First-principles data

formula & symmetry & system & functional & result & experiment \\
\hline
monoclinic SnZn₃K₂As₄ & #8 & - & r²SCAN+rVV10, harmonic & phonon entropy at 298 K calculated with r2SCAN 389 J/(mol K); lowest phonon frequency at cell-doubling wave vectors from r2SCAN (negative values denote imaginary modes) 33 1/cm; largest vibrational wavenumber at the Brillouin-zone centre (r2SCAN, LO shift omitted) 246 1/cm; mean phonon wavenumber at the r²SCAN level 137 1/cm; zero-point energy (r2SCAN) 25.5 meV/atom; high-to-low edge ratio of the lowest-lying vibrational band gap at the r2SCAN level (1 if no gap opens) 1.04 & - \\
hexagonal yttria (Y2O3) & #164 & - & GGA-PBEsol & S at 298.15 K 105.10 J/(mol K) & Y2O3 (cubic, Ia-3): standard entropy = 99 J/(mol K) (298 K) \\
trigonal AlYScN₃ & #156 & - & PET-OMAD-S (machine-learned potential) & S at 298.15 K 100.68 J/(mol K) & - \\
tetragonal GaPd₃ & #140 & - & a learned potential, quasi-harmonic to first order, at constant pressure, on a structure that the potential relaxed and DFT didn't & constant-pressure heat capacity at 300 K from a machine-learning potential 97.6 J/(mol K) & - \\
NaAuF4 & P4/mbm & element: Na & PBEsol, harmonic & PBEsol first phonon gap edge ratio (upper/lower, 1 if gapless) 1.89; phonon zero-point energy (ZPE) with the PBEsol functional 45.4 meV/atom; S_vib (298 K, PBEsol) 180.6 J/(mol K); average Na vibrational frequency (PBEsol) 134 1/cm; Na-sublattice mean force constant with the PBEsol functional 26 N/m; PBEsol rms displacement of Na along one axis at 0 K 0.0766 angstrom & - \\
cubic ScY & #227 & - & PBEsol, quasi-harmonic to first order, at constant pressure & PBEsol specific heat at constant pressure at 300 K 51.2 J/(mol K) & - \\
Ta5NiH4 & P-4m2 & element: H & a learned potential, harmonic, at constant volume, on a structure that the potential relaxed and DFT didn't & harmonic heat capacity at 298 K by a learned potential 151 J/(mol K) & - \\
LaNiO3 & R-3c & double counting: following, kelvin: 600 & PBEsol+DMFT at 600 K, paramagnetic & DMFT gap in the paramagnetic phase 0.0 eV; correlation-induced mass enhancement calculated with DMFT 2.8; Sommerfeld coefficient γ per formula unit from DMFT 11.4 mJ/(mol K²); largest persistent on-site moment along one axis in the paramagnetic DMFT solution 0.6 μ_B; maximum instantaneous local moment along a single axis (DMFT) 1.37 μ_B & LaNiO3 (R-3c): band gap = 0 eV (a metal, no gap), Sommerfeld coefficient = 11.7 mJ/(mol K²) (on a single crystal) \\
rock-salt ZrC & Fm-3m & - & PBEsol, quasi-harmonic to first order, at constant pressure & PBEsol specific heat at constant pressure at 300 K 38.0 J/(mol K) & heat capacity = 37.899 J/(mol K) (single crystal, 298.15 K) \\
A-site-ordered perovskite calcium copper ruthenate & - & double counting: following, kelvin: 600 & PBEsol+DMFT at 600 K, paramagnetic & DMFT gap in the paramagnetic phase 0.0 eV; correlation-induced mass enhancement calculated with DMFT 5.1; Sommerfeld coefficient γ per formula unit from DMFT 319.7 mJ/(mol K²); largest persistent on-site moment along one axis in the paramagnetic DMFT solution 2.2 μ_B; maximum instantaneous local moment along a single axis (DMFT) 2.56 μ_B & CaCu3Ru4O12 (Im-3): Sommerfeld coefficient = 92 mJ/(mol K²) (above 2 K, from the low-temperature heat capacity, on a polycrystal) \\
cubic VTa₃ & #225 & - & PET-OMAD-S (machine-learned potential) & directionally averaged linear coefficient of thermal expansion (CTE) at 300 K 8.369 10⁻⁶/K; overall Grueneisen parameter (T = 300 K) 1.780; Cp (300 K) 97.80 J/(mol K); S at 298.15 K 160.68 J/(mol K) & - \\
zinc-blende ZnS & - & - & GGA-PBEsol & directionally averaged linear coefficient of thermal expansion (CTE) at 300 K 6.321 10⁻⁶/K; overall Grueneisen parameter (T = 300 K) 0.774; Cp (300 K) 45.16 J/(mol K); S at 298.15 K 58.74 J/(mol K) & linear thermal expansion coefficient = 6.6 10⁻⁶/K (zinc blende, 298 K), Grüneisen parameter = -0.14 (zincblende, low-temperature limit, from thermal expansion), heat capacity = 46 J/(mol K) (298.15 K, evaluated table of thermochemical data), standard entropy = 57.7 J/(mol K) (cubic, 298 K) \\